r²SCAN predicts that Nb2Co2InBi (I-42d) has a calculated band gap of 0.92 eV.
HSE predicts that NiGa₂O₄ (Cm, no. 8) has a calculated band gap of 3.06 eV. When NiGa2O4 (alloy, Fd-3m) is measured, the band gap is 3.8 eV (film, spectroscopic ellipsometry).
r2SCAN+rVV10 predicts that Au₂InSbSe₄ (P1, no. 1) has a calculated band gap of 0.92 eV.
HSE gives HfTiO₄ (Pca2₁, no. 29) a calculated band gap of 4.63 eV. As measured, HfTiO4 (orthorhombic, Pbcn) has an optical gap of 3.42 eV (film, as deposited, indirect allowed transition, XPS Hf:Ti 0.48:0.52, optical absorption).
GGA-PBEsol predicts that Cd₃Be₂SeTe₄ (I4̄m2, no. 119) has a calculated band gap of 0.92 eV.
HSE gives Na₂DyBiSe₄ (P2/m, no. 10) (remark: 4f levels left out) a calculated band gap of 2.29 eV.
HSE gives AlZrCN (R3m) a calculated band gap of 0.46 eV.
HSE gives BaSnCl4 (P4/mmm) a calculated band gap of 3.50 eV.
LDA predicts that VSe₂ (P6₃/mmc, no. 194) has a calculated band gap of 0.00 eV.
DSH gives KCoO₂ (P6₃/mmc, no. 194) a calculated band gap of 5.72 eV.
LC-ωPBE gives Mg₅SSe₄ (I4/mmm, no. 139) a calculated band gap of 7.65 eV.
HSE06+D3 gives Sn₂TiS₂Se₄ (P3m1, no. 156) a calculated band gap of 0.62 eV.